{"formula": "D0a NbPt3", "case": "(001) surface plane, top layer 2 Pt, then NbPt", "xc": "r²SCAN", "outward displacement of the outermost Pt atoms relative to the slab centre [angstrom]": -0.11}
{"formula": "Y4Fe3B6", "sg": "C2/m", "xc": "r²SCAN", "highest spin moment in any atom-centred sphere [Bohr magnetons]": 3.02}
{"formula": "SrLaMg4Pt2", "sg": "Amm2", "xc": "r²SCAN", "ε″ (interband, 0.5 eV)": 84, "ε″ (interband, 0.75 eV)": 48, "ε″ (interband, 1 eV)": 34, "ε″ (interband, 1.25 eV)": 25, "ε″ (interband, 1.5 eV)": 19, "ε″ (interband, 2 eV)": 16}
{"formula": "PtCu5Au2", "sg": "I4/mmm", "xc": "r²SCAN", "density of states at the Fermi energy including spin-orbit interaction [per eV per atom]": 0.28}
{"formula": "Pd", "sg": "Fm-3m", "xc": "PET-OMAD-S (machine-learned potential)", "volume [Å^3/atom]": 14.5, "lab value": "volume = 14.75 Å³/atom (diffraction)"}
{"formula": "Sr3MgGe2O8", "sg": "P-3m1", "xc": "r²SCAN", "volume [Å^3/atom]": 13.5}
{"formula": "MnN", "sg": "P-62m", "xc": "HSE", "remark": "doubtful", "volume [Å^3/atom]": 10.8}
{"formula": "InP/Al0.8125Ga0.1875As0.5Sb0.5 heterojunction, coherently strained to (110)-oriented InP", "xc": "HSE06 with spin–orbit coupling", "ΔEc (Al0.8125Ga0.1875As0.5Sb0.5 relative to InP) [eV]": 0.625, "ΔEv (InP relative to Al0.8125Ga0.1875As0.5Sb0.5) [eV]": -0.480, "theoretical Eg(InP) [eV]": 1.38, "theoretical Eg(Al0.8125Ga0.1875As0.5Sb0.5) [eV]": 1.53}
{"formula": "TiNbSi", "sg": "P-62m", "xc": "r²SCAN", "PDOS(EF) of titanium 3d orbitals per eV per atom of Ti": 1.04, "PDOS(EF) of niobium 4d orbitals per eV per atom of Nb": 0.57, "PDOS(EF) of silicon 3p orbitals per eV per atom of Si": 0.076}
{"formula": "K4SnSe4", "sg": "Pnma", "xc": "r2SCAN+rVV10 shifted to the HSE06 gap", "theoretical onset–gap separation (E_onset − E_gap) [eV]": 0.07, "direct optical absorption onset E_onset at 10 μm⁻¹ [eV]": 3.21, "optical absorption coefficient for vertical transitions at a wavelength of 589 nm [per μm]": 0.00, "limiting efficiency of a 0.5-micrometre-thick solar cell based on the direct absorption spectrum [%]": 8.0}
{"formula": "CaRu4Sb12", "sg": "Im-3", "xc": "r²SCAN", "elastic constant C11 [GPa]": 188, "elastic constant C12 [GPa]": 57.4, "elastic constant C44 [GPa]": 37.2}
{"formula": "LaY7O12", "sg": "I2_12_12_1", "xc": "r²SCAN", "remark": "signs depend on the cell's orientation", "electronic term of the EO tensor element r52 [pm/V]": -0.10, "electronic term of the EO tensor element r63 [pm/V]": -0.10, "electronic term of the EO tensor element r41 [pm/V]": -0.10}
{"formula": "Y2TiAl3", "sg": "R-3m", "xc": "r²SCAN", "volume [Å^3/atom]": 21.0}
{"formula": "(NH4)2H2P2O6", "sg": "Pccn", "xc": "r2SCAN+rVV10", "energy above the ground-state hull [meV/atom]": 23, "cohesion energy [eV atom⁻¹]": 4.05, "mass density [g/cc]": 1.74}
{"formula": "KCoSnO4", "sg": "P2/m", "xc": "r2SCAN with spin–orbit coupling", "Eg (r2SCAN+SOC) [eV]": 1.98}
{"formula": "BaGeF6", "sg": "R-3m", "case": "oxygen replacing fluorine (O_F)", "xc": "r2SCAN with HSE06 band edges", "(2+/1+) CTL above the VBM [eV]": 0.70, "(2+/1+) CTL below the CBM [eV]": 7.87, "(1+/0) CTL above the VBM [eV]": 1.39, "(1+/0) CTL below the CBM [eV]": 7.18, "(0/1−) CTL above the VBM [eV]": 4.30, "(0/1−) CTL below the CBM [eV]": 4.27}
{"formula": "Nb3TeSe3", "sg": "P6_3/m", "case": "chemically disordered alloy", "xc": "r2SCAN+rVV10", "enthalpy of formation [eV atom⁻¹]": -0.90}
{"formula": "ZrTi2TaN4", "sg": "P2/m", "xc": "r²SCAN", "spectral extent of optical hyperbolicity [eV]": 0.00, "mean imaginary part of the interband dielectric function from 800 to 2500 nm": 14}
{"formula": "Ca3Cd", "sg": "Pm-3m", "xc": "HISS", "softest optical mode frequency at q = 0 (negative if unstable) [cm^-1]": 65.90}
{"formula": "MgMoO4·H2O", "sg": "P-1", "xc": "r²SCAN", "ω_max [cm^-1]": 3670, "highest Γ-point LO phonon wavenumber [cm^-1]": 3670, "arithmetic mean of the phonon frequencies [cm^-1]": 678, "ΘD from the first moment of the phonon DOS [K]": 1300, "widest phononic band gap [cm^-1]": 1920, "zero-point vibrational energy (ZPVE) [meV/atom]": 126.0}
{"formula": "HfTi3CN3", "sg": "Pm-3m", "xc": "r²SCAN", "density of states at the Fermi energy including spin-orbit interaction [per eV per atom]": 0.36, "atomization energy per atom with SOC [eV atom⁻¹]": 6.95}
{"formula": "K3NiPd3O8", "sg": "C2/m", "xc": "r2SCAN+U", "energy above the ground-state hull [meV/atom]": 54, "mass density [g/cc]": 5.15}
{"formula": "BaPdF5", "sg": "C2/c", "case": "(100) surface plane, top layer F, then F and BaPdF", "xc": "r²SCAN", "energy of occupied surface states above the valence band maximum [eV]": 0.39, "mean in-plane tensile surface stress [N/m]": 1.1}
{"formula": "YbTaO4", "sg": "P2/c", "case": "at 300 K", "xc": "r²SCAN", "percentage ratio of third-order to harmonic forces under classical thermal sampling": 14, "Γ_4ph as a percentage of Γ_total for heat-carrying phonons": 5, "percentage of κ_lat carried by phonon coherences": 5}
{"formula": "FeSeBr7", "sg": "Pc", "xc": "r2SCAN+U+rVV10", "number of electrons in occupied 3d states per Fe atom": 5.9, "band center ε_3d − E_VBM of occupied Fe states [eV]": -5.25, "number of electrons in occupied 4p states per Se atom": 3.3, "number of electrons in occupied 4p states per Br atom": 5.3, "band center ε_4p − E_VBM of occupied Br states [eV]": -1.42}
{"formula": "HfTi2TaN4", "sg": "P2/m", "xc": "r²SCAN", "remark": "metallic, and in good metals electrons carry most of the heat", "B/G": 1.68, "longitudinal wave velocity [km/s]": 7.18, "transverse acoustic velocity [km/s]": 4.13, "average sound speed v_avg [km/s]": 4.59, "ΘD [K]": 627, "κL,min [W/m-K]": 1.8}
{"formula": "YIrC2", "sg": "Amm2", "xc": "r²SCAN", "ε″ (interband, 3 eV)": 11, "ε″ (interband, 5 eV)": 7.9}
{"formula": "Sc3InO6", "sg": "Ibca", "case": "wavelength: 193, thickness: 1200, diameter: 40, bias: 3, gap: HSE06, bands: semilocal", "xc": "a photodiode's simulation (drift-diffusion, with HSE06's gap and AMSET on r2SCAN's bands)", "photodiode 3 dB bandwidth [GHz]": 14.69, "QE at 193 nm [%]": 100, "bandwidth-efficiency product [GHz]": 14.69, "saturation current density J_sat [A/cm²]": 2600.3}
{"formula": "GaPO2S2", "sg": "C2", "xc": "r²SCAN", "dimensionless Fröhlich coupling strength for electrons": 1.68, "electron polaron binding energy [meV]": 92, "polaron effective mass m*p (electron) [m0]": 0.97, "Fröhlich polaron coupling constant for holes": 2.28, "hole polaron stabilization energy [meV]": 125, "hole effective mass including the polaron correction [m0]": 2.0}
{"formula": "In2AlAsSb2", "sg": "F222", "case": "+3% uniaxial strain along [001]", "xc": "r²SCAN", "N(E) within ~0.2 eV of EF [states/eV per atom]": 0.389, "strain energy [meV/atom]": 5.460, "uniaxial stress (+ tensile, − compressive) [GPa]": 2.331}
{"formula": "LiAgPa2S6", "sg": "R3", "xc": "r2SCAN shifted to the HSE06 gap", "refractive index in the long-wavelength limit": 2.82, "high-frequency relative permittivity": 7.96, "n at 589 nm": 3.69, "long-wavelength birefringence": 0.078, "refractive-index anisotropy at 589 nm": 0.155, "direct optical absorption onset E_onset at 1 μm⁻¹ [eV]": 2.17}
{"formula": "LaAu4Zn2", "sg": "I4/mmm", "xc": "r²SCAN", "spectral extent of optical hyperbolicity [eV]": 0.00, "mean imaginary part of the interband dielectric function from 800 to 2500 nm": 31}